Simulation summary

With DFT (r2SCAN), we obtain for LaAuZnAs₂ in P3m1 a mean atomic volume of 22.8 Å³/atom. With DFT (r2SCAN), we obtain for NbNiIrAl in I4̄m2 a mean atomic volume of 14.3 Å³/atom. With DFT (r2SCAN), we obtain for Ti₂Co₄GaAl in P4/mmm a mean atomic volume of 12.3 Å³/atom. With PET-MAD-S 1.6 (machine-learned potential), we obtain for MgCdSi₂As₄ in I4̄ (+1.2% uniaxial strain along [110]) a mean atomic volume of 23.8 Å³/atom. With r2SCAN+rVV10, we obtain for Tl₂TcBrCl₆ in P1 a mean atomic volume of 30.1 Å³/atom. With DFT (r2SCAN), we obtain for LiNb₃Rh₄Bi₄ in I4̄2m a mean atomic volume of 20.6 Å³/atom. With DFT (r2SCAN), we obtain for SrMg2AuGe in I4mm a mean atomic volume of 23.3 Å³/atom. Calculations on sillenite Bi₁₂TiO₂₀ with HSEsol yield a mean atomic volume of 15.6 Å³/atom. When Bi12TiO20 (I23) is measured, the volume is 16.09 Å³/atom (293 K, diffraction). With TPSS, we obtain for CaMn2P2 in P-3m1 (remark: doubtful) a mean atomic volume of 16.8 Å³/atom. Calculations on MgY₂Ag in P2₁/m with DFT-PBEsol yield a mean atomic volume of 24.9 Å³/atom. With DFT (r2SCAN), we obtain for Au₂Zn in P6₃/mmc a mean atomic volume of 16.4 Å³/atom. Calculations on Sn3Se7 in P-3m1 with r2SCAN+rVV10 yield a mean atomic volume of 26.1 Å³/atom.